Simulation summary

We ran DFT (PBEsol) on C2NbSi (P-4m2) (remark: without LO-TO splitting) and found that its highest zone-center phonon frequency is 692 cm-1.
We ran PET-OMat-S (machine-learned potential) on wurtzite zinc(II) sulfide (P6_3mc) (uniaxially strained by -1% along [0001]) (remark: without LO-TO splitting) and found that its highest zone-center phonon frequency is 330 cm-1. Measurements on unstrained ZnS (F-43m) find a highest zone-centre phonon of 278 cm⁻¹ (at 16 K, by Raman scattering).